We ran r²SCAN on Cr3Rh5 [Amm2] and found that its computed E_gap is 0.0 eV.

When RbZnBe3F9 [P-6c2] (at 300 K) is calculated with r²SCAN, the lattice thermal conductivity at a crystallite size of 100 nm is 1.1 W m-1 K-1 and the ρc_v is 2.32 MJ/(m³ K).

We ran r²SCAN on TiPdSn [P6_3/mmc] and found that its resistivity–mean free path product along the worst axis is 24.2 ×10⁻¹⁶ Ω m².

We ran r²SCAN on a neutral Mo-on-Al antisite in Mo6PtAl [P-4m2] (32-atom cell) and found that its mean radial displacement of the defect's first coordination shell (positive outward) is 0.018 angstrom and its maximum atomic displacement in the host lattice is 0.043 angstrom.

We ran r²SCAN on the (100) facet of C15 HfMo2 (top layer half a plane of Mo, then Hf) and found that its Δz of surface Mo (positive away from the slab center) is -0.20 angstrom.

Experiment gives YN (Fm-3m) a smallest direct gap of 1.45 eV (powder, optical absorption edge). When B1 YN (using the r²SCAN-relaxed structure) is calculated with G0W0@r2SCAN, the computed minimum direct energy gap is 1.57 eV.

When AuAsO4 [C2/c] is calculated with r2SCAN+U, the Γ_4ph/Γ_total of heat-carrying phonons at 300 K (r2SCAN+U, BTE) is 26.0 %.

We ran r2SCAN with HSE06's shift on Se-Te-Ge glass (38 at.% Te and 13 at.% Ge, balance Se) (remark: a learned potential made the glass; this method failed a lab check: Tauc gap, between like materials) and found that its computed Tauc band gap is 0.934 eV.